Simulation summary

orthorhombic Bi3Ca7N2 (Cmmm) / r2SCAN+rVV10 / Bi 6s electron count per atom (filled states): 1.8 / band center ε_6s − EF of occupied Bi states: -10.20 eV / Bi 6p electron count per atom (filled states): 4.7 / band center ε_6p − EF of occupied Bi states: -1.65 eV / N 2p electron count per atom (filled states): 4.9 / band center ε_2p − EF of occupied N states: -1.58 eV
orthorhombic Zn2Cd3TeSe4 (Imm2), neutral Cd vacancy, Cd-rich / r2SCAN+rVV10 / defect formation energy: 2.39 eV
Sn2(SO4)F2·H2O (P21/c) / r2SCAN+rVV10 / Sn 5s electron count per atom (filled states): 1.8 / occupied Sn 5s band centre relative to the VBM: -3.32 eV / Sn 5p electron count per atom (filled states): 0.9 / occupied Sn 5p band centre relative to the VBM: -3.83 eV / H 1s electron count per atom (filled states): 0.4 / occupied H 1s band centre relative to the VBM: -8.15 eV
rhombohedral SnSrF6 (R-3) / r2SCAN meta-GGA / one-dimensional rms displacement of Sr atoms at 0 K: 0.045 Å / one-dimensional rms displacement of Sn atoms at 0 K: 0.040 Å / one-dimensional rms displacement of F atoms at 0 K: 0.082 Å
L10 IrV (P4/mmm), Al on the vanadium site, 1 in 16 / r2SCAN meta-GGA / substitution energy: -0.60 eV
cubic AlNbO4 (aluminum niobate) (F-43m) / HSE06+BSE / ground-state direct-exciton binding energy: 2.875 eV / energy of the lowest optically active exciton: 4.183 eV / n(589 nm) with excitonic effects: 1.613
orthorhombic ordered Mg0.25Zn0.75O (Pmn21), Cr on the Mg site / r2SCAN with HSE06 band edges (remark: further charges may be stable) / ε(+2/+1) − Ev: 1.99 eV / Ec − ε(+2/+1): 1.22 eV
tetragonal BSi2As (I-42d), -1.5% biaxial strain in the (001) plane / r2SCAN meta-GGA / lowest zone-centre optic mode frequency (negative when imaginary): 158.4 cm^-1
triclinic C13H7Cl2N2O2 (P-1) / r2SCAN+rVV10 / mean atomic volume: 11.3 Å^3/atom
monoclinic BiTeSe (C2/m) / r2SCAN+rVV10 shifted to the HSE06 gap / zero-frequency electronic refractive index: 4.25 / optical permittivity ε_opt: 18.1 / refractive index at 589 nm: 4.86 / birefringence in the long-wavelength limit: 0.527 / birefringence value (Δn) at λ = 589 nm: 0.354 / lowest photon energy with direct absorption coefficient α_dir ≥ 1 μm⁻¹: 0.75 eV
orthorhombic SnAl3V12 (Pmmm) / r2SCAN meta-GGA / average Bader volume of V: 13.5 Å³ / average Bader volume of Al: 15.0 Å³ / average Bader volume of Sn: 22.3 Å³
triclinic C6H22F4N2Sn (P-1) / rVV10 / formation energy per atom: -0.58 eV/atom
hexagonal MnSc2Si3 (P63/mmc) / r2SCAN meta-GGA / magnetisation μ0M: 0.087 T / spin polarization at EF: -5 %
P213 RuSi(110) on P-4m2 Ga2AsP(100) [zincblende (110)] / r2SCAN+rVV10 with HSE06 band edges / valence-band edge of RuSi above that of Ga2AsP: 0.43 eV / conduction-band edge of RuSi above that of Ga2AsP: -0.63 eV
triclinic Cu3Ag3P2S8 (P1), Nb on the Ag site / the study of a defect (r2SCAN, against HSE06's band edges) / mid-gap defect formation energy in the most favourable chemical-potential limit: 3.61 eV
monoclinic SnZrO4 (P21/c) / DFT (PBEsol) / modulus of rigidity (Hill average): 88.31 GPa / VRH-averaged elastic modulus E: 231.0 GPa / isotropic Poisson ratio (VRH): 0.308 / speed of sound (longitudinal, polycrystalline): 7.243 km s⁻¹ / shear sound speed (polycrystalline): 3.818 km s⁻¹
triclinic C16H26B2N2O8 (P1) / r2SCAN+rVV10 / single-crystal elastic constant C24: 1.2 GPa / single-crystal elastic constant C25: -0.6 GPa / single-crystal elastic constant C26: -1.5 GPa / single-crystal elastic constant C34: -8.7 GPa / single-crystal elastic constant C35: -10.7 GPa / single-crystal elastic constant C36: 3.6 GPa
Ta3O6N (Cm), holes / r2SCAN + SOC / thermoelectric power at 900 K and a carrier density of 1e+18 cm⁻³: 740 uV/K / thermoelectric power at 900 K and a carrier density of 1e+19 cm⁻³: 542 uV/K / thermoelectric power at 900 K and a carrier density of 1e+20 cm⁻³: 343 uV/K / thermoelectric power at 900 K and a carrier density of 1e+21 cm⁻³: 143 uV/K
Ni7Pt2Cu (P-1) / r2SCAN meta-GGA / single-crystal elastic constant C45: 22.4 GPa / single-crystal elastic constant C46: 17.2 GPa / single-crystal elastic constant C56: 7.0 GPa
monoclinic Co2TeO3Cl2 (P21/m) / r2SCAN+U+rVV10 / nearest-neighbour Te–O distance: 1.88 Å / nearest-neighbour Co–O distance: 1.99 Å / nearest-neighbour Co–Cl distance: 2.34 Å
trigonal Sc2LuLa3O9 (P3m1) / r2SCAN meta-GGA / formation energy per atom: -3.66 eV/atom
trigonal LiI (lithium iodide) (P-3m1), -1% uniaxial strain along [1-100] / rVV10 / mean atomic volume: 31.9 Å^3/atom; vs experiment: unstrained LiI (Fm-3m): volume = 27.00 Å³/atom (diffraction)
orthorhombic AuGdAs2 (Pnma) / r2SCAN meta-GGA / NN As–As separation: 2.57 Å / nearest-neighbour Au–As distance: 2.72 Å / nearest-neighbour Gd–As distance: 2.94 Å
La4ZnSe3 (I4/mmm) / r2SCAN+rVV10 / La 5d partial density of states at the Fermi level per eV per La atom: 0.65 / La 4f partial density of states at the Fermi level per eV per La atom: 0.094 / Zn 3d partial density of states at the Fermi level per eV per Zn atom: 0.011 / Se 4p partial density of states at the Fermi level per eV per Se atom: 0.045